crystal & space group & case & method & calculated smallest direct gap [eV] & experiment \\
\hline
Al$_4$SiC$_4$ & No. 186 & uniaxial [11$\bar{2}$0] strain of +0.75% & r2SCAN+D3(BJ)-ATM & 2.144 & unstrained Al4SiC4 (hexagonal wurtzite-type Al4SiC4, P63mc): smallest direct gap 3.2 eV (phase modulated spectroscopic ellipsometry) \\